Calculated properties

Mo3Ag (No. 221)
functional: PBEsol
C44: 164.4 GPa
direction-averaged Drude plasma frequency: 6.774 eV
product of resistivity and electron mean free path, averaged over directions: 7.415 10⁻¹⁶ Ω m²
Poisson's ratio (Voigt–Reuss–Hill average): 0.324
isotropic aggregate VP: 5.927 km/s
transverse acoustic velocity vT in polycrystalline form: 3.026 km/s

FeBe2B2 (C2/m)
functional: r2SCAN
D_calc: 4.18 g/cm^3
signed distance to the hull of all other phases (positive above): 220 meV/atom
atomization energy per atom: 4.90 eV per atom

Ba2SrSb2 (No. 62)
functional: r2SCAN+rVV10
V/N: 41 Å^3/atom

D022 NbAl3 (I4/mmm)
functional: r2SCAN
lowest optical phonon frequency at Γ (imaginary shown as negative): 174.8 1/cm

zinc-blende AlAs (No. 216), -0.8% uniaxial strain parallel to [001]
functional: revPBE
E_strain: 0.347 meV/atom
applied uniaxial stress (σ > 0 for tension): -0.577 GPa

rhombohedral perovskite KNbO3
functional: PBEsol
unit cell dimension a: 5.657 Å
lattice constant c: 6.946 Å
D_calc: 4.659 g/cm^3
average nearest-neighbour interatomic distance: 2.072 Å
minimum first-shell coordination distance d_min of K: 2.754 Å
longest center-to-vertex distance in the K coordination polyhedron: 2.914 Å
observed: KNbO3 (perovskite type): density 4.62 g/cm³ (X-ray cell volume)

chalcopyrite CuGaTe2 (I-42d)
functional: r2SCAN+rVV10
D_calc: 5.99 g/cm^3
signed distance to the hull of all other phases (positive above): -33 meV/atom
atomization energy per atom: 3.36 eV per atom
observed: density 5.99 g/cm³ (chalcopyrite), cohesive energy 3.239 eV per atom (heat of atomization)

ReAl3B8 (No. 166)
functional: r2SCAN
V/N: 9 Å^3/atom

ordered Cd0.5Zn0.5Te (No. 122)
functional: AMSET in r2SCAN with spin-orbit coupling
AMSET thermopower at n = 10¹⁹ cm⁻³ and T = 300 K: -77 μV/K

KSb4O6Br (No. 191)
functional: r2SCAN+rVV10
V/N: 22 Å^3/atom

thiospinel CuCo2S4
functional: anisotropic Eliashberg theory in r2SCAN
superconducting transition temperature from anisotropic Eliashberg theory with the r2SCAN functional: 2.1 K
observed: superconducting temperature 4.2 K (by resistivity, susceptibility and heat capacity, on a polycrystal)

BaMn3O6 (No. 12)
functional: r2SCAN
enthalpy of formation: -2.3 eV per atom

PbPtSeTe (R3m)
functional: PET-OMAD-S (machine-learned potential)
lowest optical phonon frequency at Γ (imaginary shown as negative): 43.36 1/cm

Li2CdPb (No. 225)
functional: PBEsol
V/N: 19 Å^3/atom
observed: volume 18.71 Å³/atom (diffraction)

Y2NiIr (Amm2)
functional: r2SCAN
D_calc: 8.54 g/cm^3
atomization energy per atom: 5.65 eV per atom
total density of states (TDOS) at EF: 0.59 per eV per atom

fcc VH2
functional: PBEsol
remark: without LO-TO splitting
highest optical phonon frequency at Γ: 1383 1/cm